the La-Pt-Ga compound La3Pt6Ga2 (Im-3m, #229) was studied in r2SCAN, where its net spin magnetic moment including spin–orbit interaction equals 0.72 μB per formula unit.

Ni2La3B2N3 (I4/mmm, #139) was studied in r2SCAN, where its ΔH_f equals -1.15 eV atom⁻¹.

Within r2SCAN, the sodium palladium sulfide Na2PdS2 (Immm, #71) is found to have an atomic volume of 19.7 A^3/atom.

tetragonal Zn3P2(001) grown on rhombohedral NaYS2(10-14) was studied in r2SCAN+rVV10, where its ideal work of separation (W_sep) equals 0.784 J/m^2, its shortest distance across the interface equals 2.35 Å and its interface dipole barrier equals 1.42 eV.

Within r2SCAN, CsTi2(PO3F)2(PO4)F2 (P2/c) is found to have a convex hull distance ΔE_hull of 0.0 meV per atom, a cohesive energy of the solid of 5.52 eV atom⁻¹ and a crystallographic density D_x of 2.92 g/cm3.

amorphous Si78B22 oxynitride with 43% N was studied in r2SCAN+rVV10 (remark: a learned potential made the glass), where its longitudinal sound speed c_L equals 7.97 km/s and its shear wave velocity equals 4.57 km/s.

Within r2SCAN, the (111) facet of silver manganese oxide Ag7MnO12 (F-43m, #216) (non-spin-polarized) is found to have a surface energy σ of 0.56 J/m^2.

the barium copper antimonide BaCu2Sb2 (C2/m, #12) was studied in r2SCAN, where its Ba 5p PDOS per atom integrated over occupied states equals 6.0, its occupied Ba 5p band center relative to the Fermi level equals -13.88 eV, its Cu 3d PDOS per atom integrated over occupied states equals 9.8, its occupied Cu 3d band center relative to the Fermi level equals -3.21 eV, its Sb 5s PDOS per atom integrated over occupied states equals 1.8 and its occupied Sb 5s band center relative to the Fermi level equals -9.61 eV.

the copper manganese chromium oxide CuMn2CrO6 (P1, #1) (temp. 600 K) was studied in r2SCAN+U, where its 100 × F_cubic/F_harmonic at classical thermal displacements equals 20, its four-phonon share of heat-carrying phonon scattering in per cent equals 8 and its percentage of lattice thermal conductivity from wave-like tunnelling equals 9.

As on Ge's site next to Si on Ge's site in diamond-cubic Ge (Fd-3m) was studied in r2SCAN, where its pairing energy for As_Ge^1+ + Si_Ge^0 → (As_Ge-Si_Ge)^1+ (energy cost of separating the pair) equals -0.01 eV.

Within r2SCAN, AlCu2TeSe2 (Cmc21, #36) is found to have an optical absorption per unit volume of a small spherical particle in water between 400 and 700 nm of 2.3 μm²/μm³ and an optical absorption per unit volume of a small spherical particle in water between 700 and 1350 nm of 18 μm²/μm³.

the cesium silver rhodium fluoride Cs2AgRhF6 (Fm-3m, #225) was studied in PBEsol, where its ΔH_f equals -1.97 eV atom⁻¹.

cubic TbZn(100) grown on tetragonal Ba2HfS4(001) was studied in r2SCAN+rVV10 (remark: this method failed a lab check: work of separation), where its ideal work of separation (W_sep) equals 1.20 J/m^2.

Ca3BN3 (P63/m) (at 600 K) was studied in r2SCAN, where its 100 × F_cubic/F_harmonic at classical thermal displacements equals 20, its four-phonon share of heat-carrying phonon scattering in per cent equals 9 and its percentage of lattice thermal conductivity from wave-like tunnelling equals 11.

Within r2SCAN, the praseodymium silver silicide PrAg2Si2 (I4/mmm, #139) is found to have a bulk modulus B of 101 GPa.

Within PBEsol, a neutral Al antisite on the Ga site in Ba-Zn-Ga-Al compound BaZnGa2Al (I-4m2, #119) (25-atom simulation cell) is found to have a N(E) within ~0.4 eV of E_F of 0.340 states/eV per atom.

Within r2SCAN+rVV10, ordered Ba0.25Sr0.5Ca0.25Te (P2/m, #10) (temp. 300 K) is found to have a 100 × F_cubic/F_harmonic at classical thermal displacements of 20, a four-phonon share of heat-carrying phonon scattering in per cent of 11 and a percentage of lattice thermal conductivity from wave-like tunnelling of 4.

Within HSE06, Tl4Ge8S3 (R-3m, #166) is found to have a calculated electronic band gap of 0.62 eV.

the Sc-Pd-In compound ScPd2In3 (Pmc21, #26) was studied in r2SCAN, where its CIELAB lightness equals 84, its CIE a* equals 0.00, its b* value equals 2 and its CIE 1976 a,b chroma equals 2.

Mg2MnNi3 (P63/mmc) was studied in r2SCAN, where its Mg-site V_zz equals -0.17 ×10²¹ V/m², its η_Q(Mg) equals 0.00, its Mg quadrupolar coupling constant C_Q (absolute value) equals 0.805 MHz, its highest nuclear quadrupole resonance frequency of magnesium equals 0.242 MHz, its Mn-site V_zz equals -5.63 ×10²¹ V/m² and its η_Q(Mn) equals 0.00.

the Hf-Fe-Ga compound HfFe6Ga6 (Immm, #71) was studied in PBEsol+DMFT at 600 K with a fixed double counting, paramagnetic, where its E_g (DMFT, paramagnetic) equals 0.0 eV, its DMFT mass enhancement equals 3.83, its Sommerfeld coefficient γ per formula unit from DMFT equals 265.8 mJ/(mol K²), its largest single-axis instantaneous local moment from dynamical mean-field theory equals 2.17 μ_B and its largest dynamically screened local magnetic moment along a single axis in the paramagnetic phase (DMFT) equals 1.47 μ_B.

Within r2SCAN with HSE06 band edges, an O vacancy defect in monoclinic TaRbO3 (4i position, fractional coordinates 0.12, 0, 0.45) is found to have a charge-state transition level (1+/2+) referenced to the VBM of 3.73 eV, a charge-state transition level (1+/2+) under the CBM of 1.40 eV, a charge-state transition level (0/1+) referenced to the VBM of 4.07 eV and a charge-state transition level (0/1+) under the CBM of 1.07 eV.

Be3Al2Si6O18 (P6/mcc) was studied in HSE06, where its calculated electronic band gap equals 7.24 eV. Experimentally, it has a band gap of 8.9 eV (single crystal, 300 K, estimate from VUV reflection and luminescence excitation spectra).

Within PBEsol, CoPt4 (I4/mmm) is found to have a magnetic moment of 0.55 μB per atom.

Within r2SCAN+U+rVV10 shifted to the HSE06 gap, Mn3FeO8 (R-3m) is found to have a RI (long-wavelength limit) of 2.52, an ion-clamped dielectric constant of 6.35, a n at 589 nm of 2.69, a static electronic birefringence of 0.528, a Δn(589 nm) of 0.609 and a V-number of 11.

Ba3CaSb2O6 (P-3m1) was studied in r2SCAN, where its N(E_F) including spin-orbit coupling equals 0.26 per eV per atom.

the Y-Pt-Cu compound Y2PtCu (Amm2, #38) (lattice fixed to that of La2PtCu) was studied in LDA (VWN), where its N(E) within ~0.2 eV of E_F equals 0.719 states/eV per atom and its ⟨v_F⟩ equals 3.677 10⁵ m/s.

Within r2SCAN, V6Cr2Al (C2/m) is found to have a bulk modulus B of 127 GPa.

Electrons in AgCuZnSiTe4 (I-4) was studied in HSE06+SOC, where its maximum S²σ/τ at 300 K equals 5.5 ×10¹⁰ W/(m K² s), its maximum S²σ/τ at 600 K equals 15 ×10¹⁰ W/(m K² s) and its maximum S²σ/τ at 900 K equals 28 ×10¹⁰ W/(m K² s).

LiNd5Se8 (I-4) was studied in r2SCAN+rVV10 shifted to the HSE06 gap, where its ordinary refractive index at 589 nm equals 3.18 and its index of refraction along c at a wavelength of 589 nm equals 3.21.

Within r2SCAN with HSE06 band edges, a Ti antisite on the Si site in TiSi2O6 (C2/c, #15) (in the growth limit that most favours this defect) is found to have a formation energy at the VBM for charge state +3 of -0.30 eV and a formation energy at the VBM for charge state 0 of 0.87 eV.

Within r2SCAN, ScAlWO6 (P-31c) (at 600 K) is found to have a lattice contribution to the thermal conductivity of 3.3 W/mK, a lattice thermal conductivity without isotope scattering of 3.3 W/mK, a κ_ph with boundary scattering for 100 nm grains of 2.7 W/mK, a phonon thermal diffusivity of 0.93 mm²/s, a volumetric heat capacity at constant volume of 3.51 MJ/(m³ K) and a heat-capacity-weighted anharmonic phonon linewidth as a percentage of frequency of 5.0.